First-principles data

LaPdAuSn2 (I-4m2) by DFT-r2SCAN -> volume 23.8 Å³/atom
LaAgO2 (P6_3/mmc), 600 K by DFT-r2SCAN -> median free path (heat carriers) 37 nm, median speed (heat carriers) 2.5 km/s, median lifetime (heat carriers) 14 ps
Sr3Pd16O32 (P-1) by DFT-r2SCAN -> states at the Fermi level per eV per atom of its element (Sr 4d) 0.051, states at the Fermi level per eV per atom of its element (Pd 4d) 0.42, states at the Fermi level per eV per atom of its element (O 2p) 0.19
ordered SrIn1.5Ga2.5 (P-4m2) by DFT-r2SCAN -> field gradient Vzz (Sr) 1.58 ×10²¹ V/m², field gradient's asymmetry (Sr) 0.13, quadrupole coupling size (Sr) 11.7 MHz, highest NQR line (Sr) 1.94 MHz
Sn3Ge (P-4m2) by DFT-r2SCAN -> density 5.55 g/cm³, energy above competing phases 40 meV/atom, cohesive energy 3.38 eV/atom, states at Fermi level 0.04 per eV per atom
HoBi2O4I (P4/mmm), 300 K by DFT-r2SCAN -> median speed (heat carriers along the worst direction) 1.5 km/s, median lifetime (heat carriers along the worst direction) 43 ps
BSiPN4 (R3), neutral N vacancy (3-fold site), 56-atom simulation cell by BLYP -> theoretical gap between filled and empty levels 0.707 eV
Fr2NaBiI6 (Fm-3m) by r2SCAN+rVV10 shifted to the HSE06 gap -> refractive index at long wavelengths 2.11, electronic permittivity 4.47, refractive index at 589 nm 2.26, Abbe number 9.4, onset of direct absorption at 1 per μm 3.28 eV, theoretical onset above band gap 0.28 eV
TiAuAl (P-6m2) by DFT-r2SCAN -> energy of formation -0.50 eV/atom
RhIrTaO6 (P42nm) by DFT-HSE06 -> sizes of the largest moments within atomic spheres (Ir) 0.45 μB
TiCuZn2 (P4/mmm) by DFT-r2SCAN -> density 7.05 g/cm³, energy above competing phases 89 meV/atom, cohesive energy 3.01 eV/atom, states at Fermi level 0.38 per eV per atom
TiCrP (P-62m) by PET-OMat-S (machine-learned potential) -> volume 12.8 Å³/atom; vs expt.: volume 12.96 Å³/atom (diffraction)
YIn3S6 (P21/m), holes by r2SCAN + SOC -> highest power factor over relaxation time (300 K) 9.9 ×10¹⁰ W/(m K² s), highest power factor over relaxation time (600 K) 15 ×10¹⁰ W/(m K² s), highest power factor over relaxation time (900 K) 17 ×10¹⁰ W/(m K² s)
LaPd2Ga3 (P6/mmm) by DFT-r2SCAN -> phonon-limited resistivity at 300 K along the best direction in r2SCAN, with any correction for spin-orbit coupling 18.95 μΩ cm
Bi7Te (C2/m) by r2SCAN+rVV10 -> density 9.36 g/cm³, energy above competing phases 30 meV/atom, cohesive energy 2.55 eV/atom, states at Fermi level 0.141 per eV per atom
LaYCu2O2S2 (P4mm), mobile holes (h⁺) by r2SCAN + SOC -> highest power factor over relaxation time (300 K) 12 ×10¹⁰ W/(m K² s), highest power factor over relaxation time (600 K) 24 ×10¹⁰ W/(m K² s), highest power factor over relaxation time (900 K) 35 ×10¹⁰ W/(m K² s)
BaMnRhO6 (P312), 300 K by DFT-r2SCAN -> median free path (heat carriers) 15 nm, median speed (heat carriers) 2.5 km/s, median lifetime (heat carriers) 6.8 ps
YTiSi2O7 (C2) by r2SCAN+U -> elastic constant (C44) 67.0 GPa, elastic constant (C55) 93.7 GPa, elastic constant (C66) 66.4 GPa, elastic constant (C15) -14.4 GPa, elastic constant (C25) 40.2 GPa, elastic constant (C35) 8.8 GPa
CaTiIr2Ga (I-4m2) by DFT-r2SCAN -> colour CIELAB (L*) 75, colour CIELAB (a*) 0.00, colour CIELAB (b*) -3, colour CIELAB (C*) 3
Hf2ZrSb (Cmcm) by the Boltzmann equation for a metal (on r2SCAN's electron-phonon coupling, with PBEsol's spin-orbit correction) -> mean free path of electrons at 300 K 2.8 nm, phonon-limited resistivity at 300 K 60.60 μΩ cm, resistivity at 300 K of a square wire 8 nm wide in r2SCAN, with any correction for spin-orbit coupling 53.4 μΩ cm, Drude lifetime of the electrons at 300 K in r2SCAN, with any correction for spin-orbit coupling 6.4 fs, ratio of the highest to the lowest resistivity by direction in r2SCAN, with any correction for spin-orbit coupling 2.96, phonon-limited resistivity at 300 K along the best direction in r2SCAN, with any correction for spin-orbit coupling 42.69 μΩ cm
Mg2BiN (R-3m) by DFT-r2SCAN -> plasma frequency 6.18 eV, rms Fermi velocity 16.7 ×10⁵ m/s, resistivity times mean free path 21.6 ×10⁻¹⁶ Ω m², lowest plasma frequency 0.38 eV, highest plasma frequency 7.57 eV, resistivity times mean free path along best axis 14.4 ×10⁻¹⁶ Ω m²
CsAc2CuTeSe3 (Cmcm) by DFT-HSE06 -> theoretical least direct gap 2.24 eV, theoretical band gap with spin-orbit coupling 2.09 eV
LiAlS2 (Pna2_1) by DFT-r2SCAN -> electron density of states mass 3.7 m_e, effective density of conduction states at 300 K 1.8e+20 per cm³, distance to the next conduction band 0.00 eV, hole mass 2.5 m_e, hole density of states mass 4.1 m_e, effective density of valence states at 300 K 2.1e+20 per cm³
BaLaMgSbO6 (F-43m), negative charge carriers (e⁻) by r2SCAN + SOC (remark: The electrons are so heavy that they may hop rather than move in bands, which the calculation assumes) -> Seebeck coefficient at 900 K (doping 1e+18 per cm³) -958 μV/K, Seebeck coefficient at 900 K (doping 1e+19 per cm³) -760 μV/K, Seebeck coefficient at 900 K (doping 1e+20 per cm³) -562 μV/K, Seebeck coefficient at 900 K (doping 1e+21 per cm³) -363 μV/K